Calculated properties

| Compound | Space group | Case | Method | Remark | Result | expt. |
|---|---|---|---|---|---|---|
| antimony(III) telluride (Sb2Te3) | R-3m, rhombohedral | temperature: 300 | Boltzmann equation in the hybrid HSE06+D3 | - | average lattice thermal conductivity at 300 K from the Boltzmann transport equation (HSE06) 2.04 W m-1 K-1; lattice thermal conductivity along the least conductive direction at 300 K (BTE, HSE06) 1.338 W m-1 K-1; max/min LTC anisotropy at 300 K (DFT-HSE06 + BTE) 1.79; HSE06 mean relative line width of the phonon modes at 300 K from the Peierls-Boltzmann equation 2.52 %; HSE06 BTE fraction of phonon thermal conductivity arising from intermode tunneling at 300 K 7.51 % | thermal conductivity 2.4 W/(m K) (300 K, less the electrons' part) |
| ZnMnS2 | P-4m2, tetragonal | temperature: 300 | Boltzmann equation in the hybrid HSE06 | without scattering by spins | average lattice thermal conductivity at 300 K from the Boltzmann transport equation (HSE06) 24.40 W m-1 K-1; HSE06 lattice thermal conductivity along the least conductive direction at 300 K 24.0 W m-1 K-1; max/min LTC anisotropy at 300 K (DFT-HSE06 + BTE) 1.02 | - |